First-principles data

r2SCAN+rVV10 gives Br4LiTl in I-4 an electron band mass of 0.57 m0.
r2SCAN+rVV10 gives Pt (110)/Sb2S3 (100) (remark: this method failed a lab check: work of separation) an ideal work of separation (W_sep) of 1.78 J/m^2.
r2SCAN + spin-orbit coupling predicts that holes in the valence band of C4OsSc3 in C2/m (remark: The undoped crystal's own electrons and holes change the coefficient by 10 μV/K or more up to 10²¹ per cm³ at 300 K, up to 10²¹ at 600 K and up to 10²¹ at 900 K, and the second set's often at heavier doping and lower temperature too. Those values hang on the overlap, and on giving electrons and holes the same relaxation time. r2SCAN can close a real gap. HSE06 gives these bands no gap) has a S (900 K, doping 1e+18 cm⁻³) of 24 μV K⁻¹, a S (900 K, doping 1e+19 cm⁻³) of 24 μV K⁻¹, a S (900 K, doping 1e+20 cm⁻³) of 24 μV K⁻¹ and a S (900 K, doping 1e+21 cm⁻³) of 20 μV K⁻¹.
DFT-r2SCAN gives F6K4Zn in R-3c a NN Zn–F separation of 2.06 Å and a NN K–F separation of 2.56 Å.
DFT-r2SCAN gives Ag4CuF5 in I4/m (remark: has imaginary modes; without LO-TO splitting) a maximum zone-center phonon frequency (no LO-TO splitting) of 620 1/cm.
r2SCAN+rVV10 with HSE06 band edges predicts that Y3Ge5 (011)/ZnSnP2 (100) (remark: this method failed a lab check: a barrier's change between two metals on one substrate) has an electron barrier height of 0.993 eV and a hole barrier height of 0.724 eV.
DFT-r2SCAN predicts that FrNd(SO4)2 in P-3 has an electron effective mass in the ab plane of 1.6 m0 and an effective electron mass in the c direction of 3.2 m0.
DFT-r2SCAN predicts that NOPTh2 in P3m1 (at 600 kelvin) has a cutoff frequency for 50% of the phonon heat transport of 60 1/cm and a cutoff frequency for 90% of the phonon heat transport of 119 1/cm.
DFT-HSE06 gives holes in the valence band of Bi2ClO4Pr in P4/mmm a max. power factor/τ (T = 300 K) of 10 ×10¹⁰ W/(m K² s), a max. power factor/τ (T = 600 K) of 28 ×10¹⁰ W/(m K² s) and a max. power factor/τ (T = 900 K) of 47 ×10¹⁰ W/(m K² s).
DFT (LDA) gives CdMg2O4Zn in P-4m2 an atomic volume of 12.6 A^3/atom.
DFT-HSE06 predicts that CoLi2MnO8P2 in P21/m has a magnitude of the largest Mn magnetic moment within atomic spheres of 4.24 μ_B and a magnitude of the largest Co magnetic moment within atomic spheres of 2.64 μ_B.
DFT-HSE06 gives C6H18Cl4MnN2 in P21/c a computed min. direct gap of 5.54 eV.
r2SCAN+rVV10 gives a PtTe2/MoxW1−xSe2 (x = 0.5) heterobilayer an interface binding energy of 15.8 meV Å⁻², a separation between the two sheets of 3.65 Å and an interfacial dipole of 0.0165 eV.
DFT-r2SCAN predicts that FeRh4Sc3 in P4/mmm has an average Bader charge of Sc of 1.57 e, an average Bader charge of Fe of 0.63 e and an average Bader charge of Rh of -1.34 e.
DFT-r2SCAN gives BiF7Pt in P21/c a mn* at 18° to the bc-plane normal of 1.0 m0, an effective mass of electrons at an angle of 18° to the crystallographic c axis of 2.3 m0 and an electron effective mass along b of 4.4 m0.
r2SCAN+rVV10 with HSE06 band edges gives nitrogen replacing sulfur in AsInS3 in Pnma (4c site at fractional coordinates (0.32, 0.25, 0.2), growth optimized for forming this defect) a ΔEf(q = +1) with the Fermi energy at the VBM of 1.92 eV, a ΔEf(q = 0) with the Fermi energy at the VBM of 3.53 eV and a ΔEf(q = -1) with the Fermi energy at the VBM of 3.68 eV.
r2SCAN + spin-orbit coupling gives electrons in Sr3CaTi4O12 in C2 a S (600 K, doping 1e+18 cm⁻³) of -721 μV K⁻¹, a S (600 K, doping 1e+19 cm⁻³) of -523 μV K⁻¹, a S (600 K, doping 1e+20 cm⁻³) of -328 μV K⁻¹ and a S (600 K, doping 1e+21 cm⁻³) of -148 μV K⁻¹.
DFT-r2SCAN gives Al in P-62m an Al 3p projected DOS at the Fermi level (states/eV per Al atom) of 0.27.
SCAN gives zincblende MgSe an atomic volume of 26.2 A^3/atom.
N12 gives C16H8F6O6S2 in P-1 (remark: doubtful) an electron band mass of 3.49 m0.
r2SCAN with HSE06 band edges gives SrGe on a 4H-SiC (000-1) substrate (remark: this method failed its lab check) an electron barrier height of 2.73 eV and a hole barrier height of 0.41 eV.
r2SCAN+rVV10 predicts that the rocksalt AsY (100) surface in Fm-3m has a γ_surf of 0.90 J/m^2.
DFT-r2SCAN predicts that Fe2MnSi in P42/mmc has an atomic volume of 10.8 A^3/atom. When Fe2MnSi (Fm-3m) is measured, the volume is 10.92 Å³/atom (diffraction).
DFT-r2SCAN predicts that C2CrY in P63/mmc has an Y 4d projected DOS at the Fermi level (states/eV per Y atom) of 0.40, a Cr 3d projected DOS at the Fermi level (states/eV per Cr atom) of 0.88 and a C 2p projected DOS at the Fermi level (states/eV per C atom) of 0.099.
DFT-PBEsol gives AsGaIn3Sb3 in R3m (biaxial ε∥ = +1.6%, (10-10) plane) an a-axis length of 4.442 Å, a c lattice constant of 44.51 Å, a density ρ of 5.520 g/cc, an average distance from each atom to its closest neighbor of 2.705 Å, a min. As–1NN distance of 2.659 Å and a longest As–neighbour distance in the first coordination sphere of 2.718 Å.
SevenNet-0 (machine-learned potential) predicts that CsF6MnV in P-31m has a bulk modulus B of 29 GPa.
DFT-r2SCAN predicts that BeO2Rb2 in C2/m has a formation enthalpy of -1.95 eV/atom.
DFT-r2SCAN gives Ba2PbRuS6 in P4/mmm (at 3 GPa) a total magnetic moment per atom of 0.31 Bohr magnetons per atom.
r2SCAN+rVV10 predicts that Au2O3 (110)/BaTi2O5 (10-1) has a shortest nearest-neighbor distance across the interface of 1.95 Å and an interfacial dipole of 0.466 eV.
DFT-PBEsol predicts that anti-CdI2-type Ti2O in P-3m1 (+6.75% shear strain between [0001] and [1-100]) has a DOS near EF (about ±0.2 eV) of 0.405 states/eV per atom, a mean Fermi velocity ⟨vF⟩ of 3.452 10⁵ m/s, an energy relative to the unstrained structure of 16.74 meV per atom and a shearing stress of 5.894 GPa.
r2SCAN+rVV10 predicts that Bi2MgY in P4/nmm has a μ_0M_s of 0.055 T and a degree of spin polarisation at the Fermi energy of 40 %.
r2SCAN+rVV10 gives hexagonal La (0001)/CaMg2Bi2 (0001), coincidence cell 2 (remark: this method failed a lab check: work of separation) an ideal work of separation (W_sep) of 1.40 J/m^2.